Simulation summary

CrI2 (C2/m) by r2SCAN+rVV10 → mean atomic volume 33.4 Å3/atom [lab value: CrI2 (Cmc21): volume 33.43 Å³/atom (diffraction)]
MgZnB2O5 (P-1) by r2SCAN meta-GGA → mean atomic volume 9.5 Å3/atom
TlI (thallium iodide) (I4/m, No. 87) by r2SCAN+rVV10 → mean atomic volume 43.8 Å3/atom [lab value: TlI (Pm-3m): volume 36.99 Å³/atom (diffraction)]
Ge3Si (P63mc) by SevenNet-l3i5 (machine-learned potential) → mean atomic volume 22.8 Å3/atom
Rb$_{2}$LiNiO$_{4}$ (I$\bar{4}$, No. 82) by r2SCAN meta-GGA → mean atomic volume 16.1 Å3/atom
WOSCl$_{6}$ (C2, No. 5) by r2SCAN+rVV10 → mean atomic volume 24.7 Å3/atom
HfGaAl (Imma, No. 74) by r2SCAN meta-GGA → mean atomic volume 16.7 Å3/atom
C16 Zr$_{2}$Fe by DFT-LDA → mean atomic volume 17.5 Å3/atom [lab value: volume 19.01 Å³/atom (diffraction)]
Sr$_{2}$YUO$_{6}$ (P2$_{1}$/c, No. 14) by r2SCAN+U → mean atomic volume 15.4 Å3/atom
LuYO3 (R-3) by r2SCAN+U → mean atomic volume 14.1 Å3/atom
KBiO$_{2}$ (Fdd2, No. 43) by r2SCAN+rVV10 → mean atomic volume 18.2 Å3/atom [lab value: KBiO2 (C2/c): volume 18.92 Å³/atom (diffraction)]
AlB$_{2}$N$_{2}$P (I$\bar{4}$m2, No. 119) by MACE-MPA-0 (machine-learned potential) → mean atomic volume 9.3 Å3/atom